PBEsol predicts that cubic Na4IF3 in Pm-3m, #221 has a hole mass (harmonic mean over directions) of 1.414 m_e, a shear modulus (Hill average) of 15.69 GPa, a Young's modulus (Hill average) of 39.48 GPa, a highest zone-centre vibration of the computed cell of 355.3 cm⁻¹, a Poisson's ratio (Hill average) of 0.258 and a longitudinal speed of sound in a polycrystal of 4.080 km/s.
r2SCAN gives rhombohedral Sc2B2S in R-3m, #166 a phonon-limited resistivity at 300 K along the best direction in r2SCAN of 17.77 μΩ cm, a ratio of the highest to the lowest resistivity by direction in r2SCAN of 1.04, a phonon-limited resistivity at 77 K by Ziman's formula in r2SCAN of 0.77 μΩ cm, a rise of the phonon-limited resistivity with temperature at 300 K in r2SCAN of 0.496 % per K, a Drude lifetime of the electrons at 300 K in r2SCAN of 17.8 fs and a plasma energy in r2SCAN of 3.88 eV.
In the lab, LaNbO4 (C2/c) shows a refractive index of 2.2 (at 589 nm, greatest principal value). r²SCAN, of the electrons alone, at long wavelengths predicts that fergusonite LaNbO4 in C2/c has a refractive index of 2.101 and a birefringence of 0.092.
r2SCAN gives monoclinic CoMn2As2 in P21/m, #11 a density of 6.81 g/cm³, an energy above competing phases of 84 meV/atom, a cohesive energy of 3.68 eV/atom and a states at Fermi level of 0.46 per eV per atom.
HSE06 gives tetragonal ReBaO3N in P41, #76 a theoretical band gap of 4.40 eV.
DD-r²SCANH with spin-orbit coupling gives monoclinic TaBiBa2O6 in C2/m, #12 an excess of the least direct gap over the band gap by DD-r2SCANH of 0.06 eV.
In the lab, unstrained NaAg2 (Fd-3m) shows a volume of 20.72 Å³/atom (diffraction). PBE gives NaAg2 in Fd-3m (+1% biaxial strain in the (001) plane) a volume of 22.0 Å³/atom.
PBE predicts that orthorhombic Sn2Pt3Mg3Sr in Cmcm, #63 has a theoretical band gap of 0.00 eV.